Calculated properties

Q: What does DFT-r2SCAN give for MgB₉N (R-3m, No. 166)?
A: The theoretical band gap is 1.9 eV.

Q: What does DFT-r2SCAN give for Ag2Sn (Cmcm)?
A: The theoretical band gap is 0.0 eV.

Task: estimate the SG4 result for Y₃AlTe₆ (R-3, No. 148) (remark: doubtful: the gap is so narrow that the bands may be crossed or inverted).
Answer: theoretical band gap 0.1 eV

Q: What does DFT-HSE06 give for Ag₂POF₅ (Imm2, No. 44) (using the Ag₂AsOF₅ cell parameters)?
A: The theoretical band gap is 3.7 eV.

Experimentally, unstrained BaCu2Se2 (Pnma) has a band gap of 1.8 eV (powder, 295 K, diffuse reflectance).
Q: What does M06-HF give for orthorhombic BaCu₂Se₂ ((001) biaxial strain, ε = +1.5%)?
A: The theoretical band gap is 7.0 eV.

Experiment gives FeSi2 (orthorhombic β, Cmce) a band gap of 0.85 eV (298 K, direct).
Q: What does MS2 give for FeSi2 (P4/mmm)?
A: The theoretical band gap is 0.0 eV.

Q: What does DFT-HSE06 give for half-Heusler ScRhTe?
A: The theoretical band gap is 1.1 eV.

Q: What does DFT-r2SCAN give for NaTeF₅ (Pnma, No. 62)?
A: The theoretical band gap is 6.0 eV.

Task: estimate the DFT-HSE06 result for Li₂SiTe₃ (Imm2, No. 44) (using the Li₂GeTe₃ cell parameters).
Answer: theoretical band gap 0.9 eV

Q: What does DFT-PBEsol give for PbSc₂RuO₆ (R3, No. 146) (+2% equibiaxial strain in (0001), other strain components zero)?
A: The theoretical band gap is 0.0 eV.

Q: What does DFT-HSE06 give for LiHBrCl (Cm)?
A: The theoretical band gap is 6.3 eV.

Task: estimate the DFT-HSE06 result for Ag2CuAl3 (P-3m1) (on the lattice of Pd2CuAl3).
Answer: theoretical band gap 0.0 eV

Q: What does DD-RSH-CAM with spin-orbit coupling give for Y₄Zr₃O₁₂ (P-1, No. 2)?
A: The theoretical band gap is 7.2 eV.

Task: estimate the DFT-HSE06 result for Sr₃CoRu₂O₉ (P-3m1, No. 164).
Answer: theoretical band gap 1.6 eV

Task: estimate the DFT-HSE06 result for Li4HgAs2 (R-3m).
Answer: theoretical band gap 1.1 eV

Q: What does HISS give for CoNi₃ (I4/mmm, No. 139)?
A: The theoretical band gap is 0.0 eV.